Computed values

| Compound | Space group | System | Theory | Remark | Result | lab value |
|---|---|---|---|---|---|---|
| MgCdSi$_2$As$_4$ | I-4, tetragonal | - | HSE06 | - | theoretical minimum direct band gap 1.91 eV; theoretical E$_g$^SOC 1.83 eV; density 4.32 g/cm³; E$_{compound}$ − E$_{competing}$ phases -2 meV atom⁻¹ | - |
| antifluorite Na$_2$Se | - | based on the r²SCAN-rVV10 crystal structure | G0W0@HSE06 | - | theoretical minimum direct band gap 4.41 eV | - |
| CoInNbS$_3$ | P2$_1$/m, monoclinic | - | HSE06 | - | theoretical minimum direct band gap 0.79 eV | - |
| InGaF$_6$ | R-3, rhombohedral | - | HSE06 | - | theoretical minimum direct band gap 7.07 eV; theoretical E$_g$^SOC 6.98 eV | - |
| Li$_4$FeGeO$_6$ | C2, monoclinic | - | HSE06 | - | theoretical minimum direct band gap 1.82 eV | - |
| Pb$_4$O(BO$_3$)(PO$_4$) | P2$_1$/c, monoclinic | - | HSE06 | - | theoretical minimum direct band gap 4.01 eV; theoretical E$_g$^SOC 3.69 eV; theoretical direct band gap with SOC 3.79 eV | - |
| Li$_2$Ca$_3$Zn$_2$P$_4$ | C2/m, monoclinic | - | HSE06 | - | theoretical minimum direct band gap 1.79 eV | - |
| TbCrO$_3$ | Pnma, orthorhombic | - | HSE06 | 4f levels left out | theoretical minimum direct band gap 4.50 eV; theoretical E$_g$^SOC 4.39 eV | optical gap = 3.27 eV (from a Tauc plot for a direct gap, at an unstated temperature, by diffuse reflectance, on a powder) |
| Ag2MgP2S6 | C2/c | - | r2SCAN+rVV10 | - | theoretical minimum direct band gap 3.05 eV | - |
| CrVO$_3$ | P1, triclinic | - | HSE06 | - | theoretical minimum direct band gap 2.60 eV | - |
| La$_3$Mg$_4$Sb$_5$O$_{21}$ | P1, triclinic | - | r2SCAN+U | - | theoretical minimum direct band gap 2.60 eV | - |
| MnSn$_4$Te$_5$ | I4, tetragonal | - | HSE06 | - | theoretical minimum direct band gap 0.60 eV; theoretical E$_g$^SOC 0.37 eV | - |